Simulation summary

rhombohedral N8 Sr4 Th3 Zr1 [R3̄m]
functional: r2SCAN
size of the Zr NMR quadrupolar coupling CQ: 13.5 MHz
frequency of the uppermost Zr NQR line: 4.05 MHz

tetragonal Cd1 Cu2 Ge1 S4 [I4̄], with the lattice vectors of Cu₂ZnGeS₄
functional: PET-OMat-S (machine-learned potential)
remark: without LO-TO splitting
highest-frequency Γ mode without LO–TO splitting: 369 cm-1
measured: unstrained Cd1 Cu2 Ge1 S4 (Pmn21): highest zone-centre phonon 388 cm⁻¹ (powder, 295 K, micro-Raman)

Mg4Ag5In [P4/mmm]
functional: r2SCAN
NN Mg–Ag separation: 2.85 angstrom
NN Ag–In separation: 2.97 angstrom

orthorhombic La3 Pt2 Sn7 [Cmmm]
functional: r2SCAN
free-carrier plasma frequency: 3.31 eV
Fermi-surface rms average of vF: 5.93 ×10⁵ m/s
product of electrical resistivity ρ and carrier mean free path λ: 28.5 ×10⁻¹⁶ Ω m²
minimum unscreened plasma frequency: 2.23 eV
highest plasma frequency ωp in any direction: 4.03 eV
product of resistivity and electron mean free path along the most favourable axis: 19.4 ×10⁻¹⁶ Ω m²